Calculated properties

Al₆Ga₂Sc [#12] by r2SCAN meta-GGA => reflectivity (450 nm) 79 %, reflectivity (550 nm) 77 %, reflectivity (633 nm) 76 %, reflectivity (650 nm) 76 %
Al₃Pt₂PdZr₃ [#189] by r2SCAN meta-GGA => real permittivity ε′ at 633 nm 5.4, ε_2 at 633 nm 33
C₁₃H₁₆I₂N₄O [#2] by r2SCAN+rVV10 => E_hull 191 meV atom⁻¹, energy of cohesion 4.66 eV atom⁻¹, crystallographic density D_x 2.09 g/cm³, energy of formation including the spin-orbit interaction -0.146 eV atom⁻¹
Im-3m W(110) on Fd-3m La2Zr2O7(110) by r2SCAN+rVV10 (remark: this method failed a lab check: work of separation) => ideal work of separation 1.12 J m-2
palmierite-type Sr₃P₂O₈ by an estimate of Ce³⁺'s light (PBEsol ΔSCF and a learned potential's force constants, scaled to measurement) => predicted energy of the 5d–4f luminescence of Ce³⁺ 4.33 eV
Cd₂TeSe [#115] by r2SCAN meta-GGA => Fröhlich effective mass for holes 0.49 mₑ, electron effective mass in the Fröhlich model 0.091 mₑ
Ru₅Zr₄Mg [#123] by r2SCAN meta-GGA => mean interband ε″ (800–2500 nm) 21
BeAlMoO4 [Pnma] by r2SCAN+U => ΔH_f -2.80 eV atom⁻¹
V₄CaO₆ [#63] by r2SCAN meta-GGA => total magnetic moment per atom 0.00 μB per atom
ScBiF₆ [#148] by r2SCAN meta-GGA => hole effective mass m_h* in the (001) plane 1.3 mₑ, m_h* along c 1.6 mₑ
TaLaBa₂O₆ [#14] by r2SCAN meta-GGA => energy gain on self-trapping of an excess electron 0.14 eV, separation between the self-trapped electron level and the bottom of the conduction band 0.79 eV, Ta-site electron polaron level below the conduction band edge 0.79 eV
Au₂KCs₃AsP [#6], +2% biaxial strain parallel to (001) by DFT (PBEsol) => E_strained − E_unstrained 1.243 meV atom⁻¹, half-trace of the in-plane stress tensor (compression negative) 0.285 GPa
CuZrF6 [P-1], (111) surface, ending in F over 2 F, from the bulk band edges by HSE06 hybrid DFT => surface electron affinity (EA) 4.59 eV
PdRhCoNb [#47] by r2SCAN meta-GGA => ΔH_f -0.30 eV atom⁻¹
a-Zr₁₈.₁₈Al₁₈.₁₈O₆₃.₆₄, Coᵢ by HSE06 hybrid DFT (remark: this method missed its lab check; a learned potential made the glass) => σ of the vertical level E − E_V over sites, q = +3 → +2 0.86 eV, σ of the vertical level E − E_V over sites, q = +2 → +1 0.40 eV, σ of the vertical level E − E_V over sites, q = +1 → +2 0.29 eV, σ of the vertical level E − E_V over sites, q = 0 → +1 0.28 eV
NaYGeO4 [Pnma] by r2SCAN meta-GGA => centre of the most intense infrared absorption band 645 cm^-1, band strength A of the most intense IR absorption 563 km/mol, total IR intensity 4153 km/mol, highest polar LO phonon frequency 854 cm^-1
Ga₂Mg₂Se₅ [#164], for T = 600 K by r2SCAN+rVV10 => cubic anharmonic force as a percentage of the harmonic force at classical thermal displacements 28, percent 4-phonon contribution to τ⁻¹ of heat-carrying phonons 15, coherence contribution to lattice thermal conductivity in percent 7
GaIn₂ScN₄ [#12], (010) slab, 4.8 Å thick layer by r2SCAN meta-GGA => electron work function 4.36 eV
AlAg₂Y₂ [#71] by r2SCAN meta-GGA => unscreened Drude plasma energy 4.13 eV, unscreened plasma energy (minimum over polarisation directions) 3.74 eV, position of the lowest plasmon resonance 12.41 eV, localised surface plasmon Q factor (−ε_1/ε_2) for 633 nm light 0.96, solar absorptance of an opaque sample 35 %, daylight transmittance of a 10 nm film 40 %
TaMgBiO₅ [#61] by r2SCAN meta-GGA => average volume per atom 12.8 Å³ per atom
YScCTe [P63mc] by r2SCAN meta-GGA => orbital-resolved DOS at E_F for Y 4d (eV⁻¹ per Y atom) 0.17, orbital-resolved DOS at E_F for Sc 3d (eV⁻¹ per Sc atom) 0.22, orbital-resolved DOS at E_F for C 2p (eV⁻¹ per C atom) 0.039, orbital-resolved DOS at E_F for Te 5s (eV⁻¹ per Te atom) 0.001, orbital-resolved DOS at E_F for Te 5p (eV⁻¹ per Te atom) 0.12
AuNiSb₂ [#164] by r2SCAN meta-GGA => ε_2^inter(0.5 eV) 46, ε_2^inter(0.75 eV) 48, ε_2^inter(1 eV) 43, ε_2^inter(1.25 eV) 47, ε_2^inter(1.5 eV) 35, ε_2^inter(2 eV) 23
HgNiYGe₂ [#119], +0.75% biaxial strain parallel to (001) by r2SCAN-L => average volume per atom 19.0 Å³ per atom
CrYF₆ [#12] by r2SCAN+U+rVV10 (remark: elastically unstable) => stiffness matrix element C11 187 GPa, stiffness matrix element C12 0.1 GPa, stiffness matrix element C13 107 GPa, stiffness matrix element C22 60.7 GPa, stiffness matrix element C23 -0.4 GPa, stiffness matrix element C33 143 GPa
LaCr2Fe2Al8 [Fmmm], double counting: fixed, bands: pbesol, kelvin: 600 by PBEsol+DMFT at 600 K with a fixed double counting => magnetic-ion character at the poorer band edge in DMFT, set to 0 if gapless or if a wide band determines the gap 0.00 %
Au₉Ag₂Pd [#123] by r2SCAN meta-GGA => nearest-neighbour Au–Au distance 2.87 Å, Pd–Au nearest-neighbor distance 2.87 Å, Ag–Au nearest-neighbor distance 2.90 Å
SbB₃O₆ [#5] by PBE0 => calculated band gap 6.03 eV
Cu₂Li₂F₅ [#11] by HSE06 hybrid DFT => largest magnitude of the magnetisation integrated over one Cu-centred atomic sphere 0.58 μB
VWMn4 [F-43m] by r2SCAN meta-GGA => 400–700 nm absorption cross section per volume of a sphere in water in the small-particle limit 8.8 μm²/μm³, 700–1350 nm absorption cross section per volume of a sphere in water in the small-particle limit 3.2 μm²/μm³
Y3AlO6 [R-3] by HSE06 hybrid DFT => calculated smallest direct gap 6.37 eV, calculated electronic band gap E_g with SOC included 6.37 eV
CuRhSi [#129] by r2SCAN meta-GGA => 400–700 nm absorption cross section per volume of a sphere in water in the small-particle limit 11 μm²/μm³, 700–1350 nm absorption cross section per volume of a sphere in water in the small-particle limit 4.2 μm²/μm³
InAlAs₂(110)–YB₂ interface by r2SCAN meta-GGA => interface energy E_int 0.53 J m-2